Fm-3m Pt(100) on I4/mmm Ca4As2O(001); r2SCAN+rVV10; shortest distance across 2.52 Å; interface dipole 3.21 eV
P6/mmm LaGa2(10-11) on Fm-3m HfN(100); r2SCAN+rVV10; work of separation 1.55 J/m²; shortest distance across 2.50 Å; contact potential 1.53 eV
3R-CuCrO2; rev-vdW-DF2; isotropic shear modulus 51.4 GPa; isotropic Young's modulus 139 GPa; isotropic Poisson's ratio 0.350; elastic constant C11 192 GPa; elastic constant C12 74.0 GPa; elastic constant C13 143 GPa; vs expt.: C11 242 GPa (experimental value quoted from Aktas et al.)
ErSi on Si(110), with segregated Hf; r2SCAN; interface energy 0.65 J/m²